Crystal  Space group  Case  measured  Theory  Calculated bandgap [eV]
rhombohedral LiNbO$_3$ (11$\bar{2}$0)  R3c  10.4 Å thick film  bulk LiNbO3 (R3c): band gap 4.0 eV (approximate value)  PBE  3.16
monoclinic Lu$_2$SnBr$_8$  C2/m  -  -  HSE06  3.41
hexagonal GeSe  P6$_3$mc  -  GeSe (orthorhombic): band gap 1.2 eV (approximate value)  LDA  0.39
tetragonal Ca$_2$Mg$_2$Cd  I4/mmm  -  -  PBEsol  0.00
cubic Ba$_2$YAsO$_6$  Fm$\bar{3}$m  -  -  HSE06  5.37
rhombohedral Rb$_2$K$_2$MgP$_2$  R$\bar{3}$m  -  -  HSE06  1.11
cubic perovskite CsPbF$_3$  -  -  -  HSE06  3.92
tetragonal K$_2$LiVO$_4$  I$\bar{4}$  -  -  HSE06  5.57
tetragonal LuAgTe$_2$  P$\bar{4}$2$_1$m  -  -  HSE06  1.42
cubic CdO$_2$  -  -  -  HSE06  3.06
zinc-blende GeC  F$\bar{4}$3m  -  -  GFN1-xTB (tight binding)  3.02
orthorhombic MnI$_2$  Pnnm  -  MnI2 (P-3m1): band gap 4.4 eV (film, 1 layer, scanning tunnelling microscopy and spectroscopy)  r2SCAN+U  2.67
delafossite CuScO$_2$  R$\bar{3}$m  -  optical gap 3.88 eV (3-layer polytype, powder, UV-vis absorption spectra)  HSE06  3.60
cubic Li$_2$CuSb  F$\bar{4}$3m  -1% [111] uniaxial strain  -  GW (G0W0@PBE)  0.68
monoclinic PdNi$_5$  C2/m  -  -  r2SCAN  0.00
tetragonal LiFeF$_4$  I4$_1$md  -  -  PBE0  5.99